| Crystal | Space group | System | Method | Remark | Result | expt. |
|---|---|---|---|---|---|---|
| Hf6Co5Ru | Immm, orthorhombic | - | DFT (r2SCAN) | - | DOS at EF with SOC 0.41 per eV per atom; E_coh with spin-orbit coupling 5.93 eV/atom | - |
| VPtGa | P21/m, monoclinic | - | DFT (r2SCAN) | - | average V Bader charge 0.87 e; average Pt Bader charge -1.22 e; average Ga Bader charge 0.35 e | - |
| skutterudite CeFe4P12 | - | geometry: r2SCAN | r²SCANh | - | computed Eg^dir 1.20 eV | optical gap = 0.23 eV (filled skutterudite, optical) |
| WPtAu | P4/nmm, tetragonal | - | DFT (r2SCAN) | - | tungsten 5d occupation number per atom 4.9; centre of gravity of the occupied W 5d states with respect to the Fermi energy -3.22 eV; platinum 5d occupation number per atom 8.9; centre of gravity of the occupied Pt 5d states with respect to the Fermi energy -3.97 eV; gold 5d occupation number per atom 9.7; centre of gravity of the occupied Au 5d states with respect to the Fermi energy -4.20 eV | - |
| Ca3InSn2 | P4/mmm, tetragonal | - | DFT (r2SCAN) | - | ε2 at 3 eV excluding the intraband (Drude) term 9.1; ε2 at 5 eV excluding the intraband (Drude) term 5.1 | - |
| RbIn5I6 | C2/m, monoclinic | - | r²SCAN+rVV10 | - | average Rb Bader charge 0.81 e; average In Bader charge 0.63 e; average I Bader charge -0.66 e | - |
| hexagonal antiperovskite Ba3BiN | - | - | r²SCAN+rVV10 | - | vibrational free energy F_vib at T = 50 K 20 meV atom⁻¹; vibrational free energy F_vib at T = 100 K 12 meV atom⁻¹; vibrational free energy F_vib at T = 200 K -20 meV atom⁻¹; vibrational free energy F_vib at T = 298 K -62 meV atom⁻¹; vibrational free energy F_vib at T = 600 K -237 meV atom⁻¹; vibrational free energy F_vib at T = 1000 K -527 meV atom⁻¹ | - |
| Ni2CoAl3 | P4/mmm, tetragonal | with the lattice vectors of Pt2CoAl3 | DFT (PBEsol) | - | bulk elastic modulus 93 GPa | - |
| Pb3CdTe4 | P-43m | - | GFN1-xTB (tight binding) | without LO-TO splitting | highest phonon wavenumber at q = 0 (without LO–TO splitting) 152 cm-1 | - |
| Ca3YRh8 | R3m | - | DFT (r2SCAN) | - | CIE 1976 lightness 86; color coordinate a* 1; b* coordinate in CIELAB colour space 9; C*ab 9 | - |
| Mg5MnRh6 | Cmmm, orthorhombic | - | DFT (r2SCAN) | metallic, and in good metals electrons carry most of the heat | Pugh's ratio B/G 1.86; vl 5.53 km/s; shear-wave speed cs 3.10 km/s; average speed of sound 3.45 km/s; T_Debye 421 K; κ_min 1.1 W m⁻¹ K⁻¹ | - |
| PdSi3P2 | P1, triclinic | - | r²SCAN + SOC | The undoped crystal's own electrons and holes change the coefficient by 10 μV/K or more up to 10¹⁸ per cm³ at 300 K, up to 10¹⁹ at 600 K and up to 10²⁰ at 900 K, and the second set's often at heavier doping and lower temperature too. Those values, of which some even have their sign reversed, hang on the gap, and on giving electrons and holes the same relaxation time. r2SCAN usually makes a gap too narrow. HSE06 gives these bands a gap of 0.35 eV | thermoelectric power of the undoped crystal along its lowest-resistivity direction at 300 K -56 μV K⁻¹; thermoelectric power of the undoped crystal along its lowest-resistivity direction at 600 K -101 μV K⁻¹; thermoelectric power of the undoped crystal along its lowest-resistivity direction at 900 K -116 μV K⁻¹; Seebeck coefficient S of the undoped material at 300 K along the axis of second-highest conductivity -28 μV K⁻¹; Seebeck coefficient S of the undoped material at 600 K along the axis of second-highest conductivity 62 μV K⁻¹; Seebeck coefficient S of the undoped material at 900 K along the axis of second-highest conductivity 83 μV K⁻¹ | - |
| La2Pt2In | P4/mbm, tetragonal | - | DFT (r2SCAN) | - | density of states at the Fermi level 0.64 per eV per atom | - |
| Ta2WMn | P4/mmm | - | DFT (PBEsol) | - | mean density of states in a window of roughly ±0.4 eV centred on EF 0.580 states/eV per atom | - |
| (100) Mo3Al8 surface | C2/m, monoclinic | 13.5 Å thick layer | DFT (LDA) | doubtful: it includes the strain energy of another functional's geometry | surface energy per unit area 2.5 J/m2 | - |
| Mg2Cd4S3Se3 | Cm | on the lattice of Mg2Pb4S3Se3 | DFT (r2SCAN) | - | lowest optical phonon frequency at Γ (imaginary shown as negative) -43.00 cm-1 | - |
| Y2OSeF2 | R-3m, rhombohedral | - | MS1 | doubtful: it includes the strain energy of another functional's geometry | formation energy per atom -3.5 eV/atom | - |
| Ca3Au2Al7 | R-3m, rhombohedral | - | DFT (r2SCAN) | - | mean Ca Bader volume 14.4 Å³; mean Au Bader volume 30.5 Å³; mean Al Bader volume 19.5 Å³ | - |
| NaIr2 | Fd-3m, cubic | - | PET-MAD-S 1.6 (machine-learned potential) | - | volume per atom 17 Å^3/atom | - |
| Pb2SeI2 | R-3m | - | hybrid DFT (HSE06) | - | computed E_gap 1.9 eV | - |
| Pd2Ag5Au2 | P-1 | - | DFT (r2SCAN) | - | crystallographic density Dx 12.65 g/cc; energy above the convex hull of competing phases 8 meV atom⁻¹; cohesive energy per atom 3.36 eV/atom; total density of states (TDOS) at EF 0.27 per eV per atom | - |
| GaNbF6 | P312 | - | r²SCAN shifted to the HSE06 gap | - | zero-frequency electronic refractive index 1.63; ion-clamped dielectric constant 2.66; real part of the complex refractive index at 589 nm 1.67; double refraction at long wavelengths 0.028; Δn(589 nm) 0.031; Abbe number 25 | - |
| Zn3O(SO4)2 | P21/m | interstitial O, in the growth that favours it most | r²SCAN with HSE06 band edges | - | E_f(q = +1, EF = E_VBM) 1.93 eV; E_f(q = 0, EF = E_VBM) 3.10 eV; E_f(q = -1, EF = E_VBM) 5.87 eV; E_f(q = -2, EF = E_VBM) 9.00 eV | - |
| SrYMg2 | P4/mmm, tetragonal | - | DFT (r2SCAN) | - | density of states at the Fermi level 0.85 per eV per atom | - |
| MgTi2O4 | P1, triclinic | - | r²SCAN+U shifted to the HSE06 gap | - | computed absorption onset relative to the band gap 0.37 eV; direct-transition absorption onset at α = 10 × 10⁴ cm⁻¹ 2.41 eV; absorption coefficient at 589 nm from direct transitions 0.40 per μm; ideal PCE at 0.5 μm absorber thickness (direct transitions only) 16.1 % | - |
| Y2MoO3(SeO3)3 | P-1, triclinic | H_i defect | r²SCAN with HSE06 band edges | - | N_unpaired (q = +1) 0.00; N_unpaired (q = 0) 1; N_unpaired (q = -1) 0.00 | - |
| TaAl3 | Pmmn | - | DFT (r2SCAN) | - | volume per atom 16 Å^3/atom | TaAl3 (I4/mmm): volume = 15.75 Å³/atom (293 K, diffraction) |
| Ba2GeSe4 | Ama2, orthorhombic | - | DFT (r2SCAN) | without LO-TO splitting | highest phonon wavenumber at q = 0 (without LO–TO splitting) 278 cm-1 | - |
| UWO5 | P2221, orthorhombic | - | r²SCAN+U | - | volume per atom 14 Å^3/atom | - |
| Co4PtNi | P6/mmm | at 9 GPa | hybrid DFT (HSE06) | - | volume per atom 12 Å^3/atom | - |
| P4/mmm MnGa(101) on P42/mnm MnO2(100) | - | - | r²SCAN+rVV10 with HSE06 band edges | this method failed a lab check: a barrier's change between two metals on one substrate | φBn 0.17 eV; φBp 1.60 eV | - |
| CoAlGe | P4/nmm, tetragonal | - | SOGGA11 | - | net spin moment 0.1 μB/atom | - |